Simulation summary

Formula, Space group, System, experimental value, Functional, Remark, Result
InHfTe₂, "R3m, no. 160", -, -, r2SCAN+rVV10, -, average Bader volume of In 30.4 Å^3; average Bader volume of Hf 15.2 Å^3; average Bader volume of Te 35.5 Å^3
PbMo₃(BO₃)₄, "C2, no. 5", -, -, r2SCAN+U shifted to the HSE06 gap, -, "theoretical absorption onset relative to the band gap 0.03 eV; direct absorption edge (α = 10 μm⁻¹) 4.41 eV; α at 589 nm (direct transitions only) 0.23 per μm; ideal solar cell efficiency η (thickness L = 0.5 μm, direct absorption) 22.2 %"
Au₁₃Ag₃, "Amm2, no. 38", "neutral antisite Ag on the Au sublattice (site 7 of 7), 32-atom simulation cell, Au-rich chemical potentials", -, r²SCAN, -, formation enthalpy 0.10 eV
WRu₄Ga₃, "Im-3m, no. 229", -, -, r²SCAN, -, theoretical energy band gap 0.00 eV
Pd₂Cu₃Ag₂, "C2/m, no. 12", -, -, r²SCAN, -, mean Bader charge on palladium atoms -0.29 e; mean Bader charge on copper atoms 0.17 e; mean Bader charge on silver atoms 0.04 e
SrBeSbF, "P4/nmm, no. 129", temperature: 300, -, Boltzmann equation in r2SCAN, -, "BTE-calculated mean phonon thermal conductivity κph at 300 K using the r²SCAN functional 6.21 W/(m K); minimum over directions of the r2SCAN lattice thermal conductivity (LTC) at 300 K 3.56 W/(m K); κph anisotropy (most conductive over least conductive direction) at T = 300 K in r2SCAN 2.1; mean phonon Γ/ω (r2SCAN, 300 K) 1.7 %; fraction of the phonon thermal conductivity carried by interband tunneling at 300 K (r2SCAN BTE) 2.13 %"
CIPSe (CuInP₂Se₆), "P-31c, no. 163", electrons in the conduction band, -, HSE06 + spin-orbit coupling, -, "S (900 K, doping 1e+18 cm⁻³) -460 μV K⁻¹; S (900 K, doping 1e+19 cm⁻³) -271 μV K⁻¹; S (900 K, doping 1e+20 cm⁻³) -141 μV K⁻¹"
AgNiAuO₄, "Imma, no. 74", temp. 300 K, -, r2SCAN+U, -, phononic part of the thermal conductivity 2.3 W/(m K); lattice thermal conductivity without isotope scattering 2.3 W/(m K); phonon thermal conductivity κph in grains of size 100 nm 1.8 W/(m K); lattice contribution to the thermal diffusivity 0.85 mm²/s; isochoric heat capacity Cv 2.73 MJ/(m³ K); heat-capacity-weighted mean anharmonic linewidth relative to frequency (%) 6.3
ZnBe₃Se₄, "P-43m, no. 215", electrons in the conduction band, -, HSE06 + spin-orbit coupling, -, "S (600 K, doping 1e+18 cm⁻³) -576 μV K⁻¹; S (600 K, doping 1e+19 cm⁻³) -378 μV K⁻¹; S (600 K, doping 1e+20 cm⁻³) -189 μV K⁻¹; S (600 K, doping 1e+21 cm⁻³) -58 μV K⁻¹"
magnesium telluride (MgTe), "R3m, no. 160", -, -, r2SCAN and r2SCAN+rVV10, -, ordinary refractive index 2.224; n (E ∥ c) 2.236
amorphous Zn49Ge22Hf17Sn12 oxide, -, -, -, r2SCAN+rVV10, a learned potential made the glass; this method failed its lab check; its conductivities tend to be low, diffuson thermal conductivity (Allen-Feldman) at 300 K 0.756 W/(m K); α(300 K) 0.291 mm²/s
holmium polonide (HoPo), "Fm-3m, no. 225", -, -, r2SCAN+rVV10, -, Ho 5d projected DOS at the Fermi level (states/eV per Ho atom) 1.04; Po 6p projected DOS at the Fermi level (states/eV per Po atom) 0.078
AuZn₅ (0 1 0) surface, "P2₁/m, no. 11", t_film = 4.0 Å, -, HSE12s, doubtful, vacuum work function 3.76 eV
magnesium thiogallate (MgGa₂S₄), "I-4, no. 82", -, -, r²SCAN, -, NLO coefficient d_powder 9.67 pm/V; d_max for E(2ω) ∥ E(ω) 13.2 pm/V; Miller's rule coefficient Δ 0.173 pm/V
C₁₀H₈AgN₃O₂, "P2/c, no. 13", -, -, r2SCAN+rVV10, has imaginary modes, frequency of the most unstable phonon mode -46 cm⁻¹; ω_max 3184 cm⁻¹
Hf₃Zn₃N, "Fd-3m, no. 227", "nitrogen 1s core state, reference: TiN, in space group 225", -, r²SCAN, -, binding energy below the Fermi energy 397.26 eV; shift in binding energy 0.09 eV; initial-state contribution to the binding energy shift -0.03 eV; final-state contribution to the core-level shift 0.11 eV
GaAl₄As₄P, "I-4m2, no. 119", -, -, GGA-PBEsol, -, "lowest optical phonon frequency at Γ (imaginary shown as negative) 65.93 cm⁻¹; orientationally averaged electronic relative permittivity εr,∞ 9.955; isotropic average of the lattice thermal conductivity tensor at 300 K 29.61 W/(m K); lattice thermal conductivity κ⊥ (normal to c) at 300 K 34.70 W/(m K); orientation-averaged phonon thermal conductivity at 300 K for isotopically pure material 29.78 W/(m K); isotropically averaged refractive index n(λ → ∞) 3.155"
niobium oxytrifluoride (NbOF₃), "P-1, no. 2", -, -, r2SCAN+rVV10, -, mean Bader charge on niobium atoms 3.03 e; mean Bader charge on oxygen atoms -1.09 e; mean Bader charge on fluorine atoms -0.65 e
BaSO4, Pnma, -, "a = 8.884, b = 5.456, c = 7.157 Å (diffraction, on the paper's own axes)", LAK, -, a 8.949 angstrom; unit cell dimension b 5.467 angstrom; unit cell dimension c 7.194 angstrom
half-Heusler LiMgBi, F-43m, -, -, r2SCAN+rVV10, -, average on-site force constant of Li 28 N/m; average on-site force constant of Mg 63 N/m; average on-site force constant of Bi 89 N/m
Ta₄NbW, "P4/mmm, no. 123", -, -, PBEsol + spin-orbit coupling, -, temperature coefficient of resistivity at 300 K 0.36 % per K; specific electrical resistance at 77 K 2.5 μΩ-cm; 300 K resistivity of a 8 nm line along the most conductive of the three axes 19 μΩ-cm; current-weighted average electron MFP ⟨ℓ⟩ at 300 K 4.5 nm; Drude momentum relaxation time at 300 K 6.6 fs; electronic thermal conductivity LσT at 300 K (Wiedemann–Franz) 49 W/(m K)
Si₂NCl₅, "P2₁/c, no. 14", -, -, r2SCAN+rVV10, -, mean Bader charge on silicon atoms 3.09 e; mean Bader charge on nitrogen atoms -2.36 e; mean Bader charge on chlorine atoms -0.76 e
Ti3Co2Pt, P4/mmm, -, -, r²SCAN, -, enthalpy of formation -0.56 eV/atom
wurtzite-stannite Cu₂HgSiS₄, -, "vacant Cu site, under the most favorable growth conditions for the defect", -, r2SCAN with HSE06 band edges, -, defect formation energy at mid-gap 0.09 eV
Ca4Cu3Ga, Pmm2, -, -, r²SCAN, -, "lightness (L*) 84; a* (CIELAB colour) -3; CIELAB b* (+ yellow, − blue) 9; C* 9"
AgMg(SeO₃)₂, "C2/m, no. 12", -, -, r²SCAN, -, Néel temperature 47 K; mean-field critical temperature 170 K; paramagnetic Curie temperature θp -173 K; spin wave (SW) bandwidth WSW 88 meV; speed of the fastest magnons 69 km/s; spin-wave velocity along the slowest direction 2.4 km/s
rock salt thulium arsenide, -, -, -, r²SCAN, -, bulk elastic modulus 87 GPa
Ge₉C, "I-4, no. 82", -, -, GFN1-xTB (tight binding), -, average volume per atom 21.5 Å^3/atom
NiTiAl2, P3m1, -, -, GGA-PBEsol, -, electronic density of states near the Fermi level (within about 0.2 eV) 0.704 states/eV per atom; average Fermi velocity 2.435 10⁵ m/s; GH 31.74 GPa; Young's modulus (Voigt–Reuss–Hill average) 87.35 GPa; c11 175.4 GPa; c12 84.72 GPa
WO3, P212121, electrons, -, r2SCAN + spin-orbit coupling, -, "S (300 K, doping 1e+18 cm⁻³) -559 μV K⁻¹; S (300 K, doping 1e+19 cm⁻³) -365 μV K⁻¹; S (300 K, doping 1e+20 cm⁻³) -188 μV K⁻¹; S (300 K, doping 1e+21 cm⁻³) -43 μV K⁻¹"
cubic BaF₂(111)/rhombohedral YOF(0001) heterojunction, -, -, -, r2SCAN+rVV10 with HSE06 band edges, -, valence band step from YOF to BaF₂ -2.08 eV; conduction band step from YOF to BaF₂ 0.0977 eV
Sr₃BAsO₃, "P6₃/mmc, no. 194", -, -, r²SCAN, -, electron band mass 0.28 m0